{"compound": "CuScS2", "space_group": "R-3m", "method": "r²SCAN", "volume [Å3/atom]": 21.7, "observed": "CuScS2 (P3m1): volume = 18.40 Å³/atom (diffraction)"}
{"compound": "CaB3C3", "space_group": "P-62m", "method": "r2SCAN+rVV10", "plasma energy (minimum over polarisation directions) [eV]": 0.46, "flat-surface solar absorptance [%]": 51, "plasmonic figure of merit −ε′/ε″ at 633 nm": 0.00, "reflectivity R(λ = 633 nm) [%]": 39, "reflectance contrast between polarisations at 633 nm [points]": 37}